With r2SCAN, we obtain for Y2ScPt4Ga3 in P-4m2 a shear modulus of 29.5 GPa, a Young's modulus (Y) of 82.4 GPa, a Poisson's ratio of 0.40, a ρ of 10.7 g cm⁻³ and an incompressibility K of 133 GPa.
Calculations on TiNb2Mn3 in P4/mmm, #123 with r2SCAN yield a shear modulus of 87.6 GPa, a Young's modulus (Y) of 229 GPa, a Poisson's ratio of 0.31, a ρ of 7.96 g cm⁻³, an incompressibility K of 201 GPa and a universal elastic anisotropy (A_U) of 1.0.
Calculations on BaSr2RhO5 in Immm, #71 with r2SCAN yield a shear modulus of 61.0 GPa, a Young's modulus (Y) of 156 GPa, a Poisson's ratio of 0.28, a ρ of 6.06 g cm⁻³, an incompressibility K of 118 GPa and a universal elastic anisotropy (A_U) of 0.76.
With r²SCAN+rVV10, we obtain for KNaSr3Ir8Si8 in I4mm, #107 a shear modulus of 54 GPa and a Young's modulus (Y) of 131 GPa.
Calculations on Zr2Pt2InBi in I-42d, #122 with r2SCAN yield a shear modulus of 58.9 GPa, a Young's modulus (Y) of 154 GPa, a Poisson's ratio of 0.31, a ρ of 11.1 g cm⁻³, an incompressibility K of 133 GPa and a universal elastic anisotropy (A_U) of 0.05.
Calculations on B2 MnNi in Pm-3m with r2SCAN yield a shear modulus of 70 GPa and a Young's modulus (Y) of 183 GPa.
Calculations on Ag4Zn4Sn3O12 in R3m, #160 with r2SCAN yield a shear modulus of 31 GPa and a Young's modulus (Y) of 86 GPa.
With r²SCAN+U+rVV10, we obtain for KCuO in I4/mmm, #139 a shear modulus of 16 GPa and a Young's modulus (Y) of 41 GPa.
Calculations on MgB7 in Imma, #74 with PBEsol yield a shear modulus of 188 GPa and a Young's modulus (Y) of 423 GPa.
With r2SCAN, we obtain for Sc4Rh2PtGa in R-3m, #166 a shear modulus of 48.7 GPa, a Young's modulus (Y) of 130 GPa, a Poisson's ratio of 0.33, a ρ of 7.76 g cm⁻³, an incompressibility K of 131 GPa and a universal elastic anisotropy (A_U) of 0.13.
Calculations on CaSnSe2 in P4/mmm with r²SCAN+rVV10 yield a shear modulus of 31.1 GPa, a Young's modulus (Y) of 78.5 GPa, a Poisson's ratio of 0.26, a ρ of 4.98 g cm⁻³, an incompressibility K of 55.1 GPa and a universal elastic anisotropy (A_U) of 1.6.
Calculations on DyCo2Ge2 in I4/mmm, #139 with r2SCAN yield a shear modulus of 73.8 GPa, a Young's modulus (Y) of 185 GPa, a Poisson's ratio of 0.25, a ρ of 9.01 g cm⁻³, an incompressibility K of 125 GPa and a universal elastic anisotropy (A_U) of 0.13.
With r²SCAN+U, we obtain for Gd2Mo2O7 in I41/a, #88 a shear modulus of 89.5 GPa, a Young's modulus (Y) of 233 GPa, a Poisson's ratio of 0.30, a ρ of 7.35 g cm⁻³, an incompressibility K of 194 GPa and a universal elastic anisotropy (A_U) of 0.01. In the lab, Gd2Mo2O7 (Fd-3m) shows a bulk modulus of 151.8 GPa (powder, 295 K, synchrotron XRD in a diamond anvil cell).
Calculations on Sc4Pd2In5 in P2/m with r2SCAN yield a shear modulus of 38.4 GPa, a Young's modulus (Y) of 99.2 GPa, a Poisson's ratio of 0.29, a ρ of 6.84 g cm⁻³, an incompressibility K of 78.0 GPa and a universal elastic anisotropy (A_U) of 0.48.
With r2SCAN, we obtain for Rh2Ag in P-3m1 a shear modulus of 82 GPa and a Young's modulus (Y) of 216 GPa.
With r2SCAN, we obtain for Na2UF8 in I4/mmm, #139 a shear modulus of 12 GPa and a Young's modulus (Y) of 32 GPa.
Calculations on ErSi2 in Cmcm with r2SCAN yield a shear modulus of 58.8 GPa, a Young's modulus (Y) of 145 GPa, a Poisson's ratio of 0.23, a ρ of 6.35 g cm⁻³, an incompressibility K of 88.2 GPa and a universal elastic anisotropy (A_U) of 1.0. Measurements on ErSi2 (P6/mmm) find a density of 7.31 g/cm³ (X-ray density).
With r²SCAN+rVV10, we obtain for HgGa4Sb4Te in R3m, #160 a shear modulus of 29 GPa and a Young's modulus (Y) of 74 GPa.
With r²SCAN+rVV10, we obtain for ordered Mn2In2Se2.5S2.5 in Cm, #8 a shear modulus of 17.3 GPa, a Young's modulus (Y) of 45.2 GPa, a Poisson's ratio of 0.31, a ρ of 4.82 g cm⁻³, an incompressibility K of 38.3 GPa and a universal elastic anisotropy (A_U) of 1.5.
With r²SCAN+rVV10, we obtain for YbZn2Sb2 in P-3m1 a shear modulus of 19.9 GPa, a Young's modulus (Y) of 53.4 GPa, a Poisson's ratio of 0.34, a ρ of 7.40 g cm⁻³, an incompressibility K of 55.0 GPa and a universal elastic anisotropy (A_U) of 0.64.
Calculations on BaGaF6 in R-3m, #166 with r2SCAN yield a shear modulus of 12.8 GPa, a Young's modulus (Y) of 36.0 GPa, a Poisson's ratio of 0.40, a ρ of 4.72 g cm⁻³, an incompressibility K of 60.8 GPa and a universal elastic anisotropy (A_U) of 11.
Calculations on zinc-blende AlAs in F-43m with r2SCAN yield a shear modulus of 45 GPa and a Young's modulus (Y) of 113 GPa. Experiment gives AlAs (F-43m) a shear modulus of 42.4 GPa and a Young's modulus of 116 GPa.
With r2SCAN, we obtain for TiPtCu4 in F-43m, #216 a shear modulus of 76.4 GPa, a Young's modulus (Y) of 202 GPa, a Poisson's ratio of 0.32, a ρ of 10.9 g cm⁻³, an incompressibility K of 189 GPa and a universal elastic anisotropy (A_U) of 0.02.
Calculations on SrZrSi2O7 in P21/c, #14 with r2SCAN yield a shear modulus of 54 GPa and a Young's modulus (Y) of 139 GPa.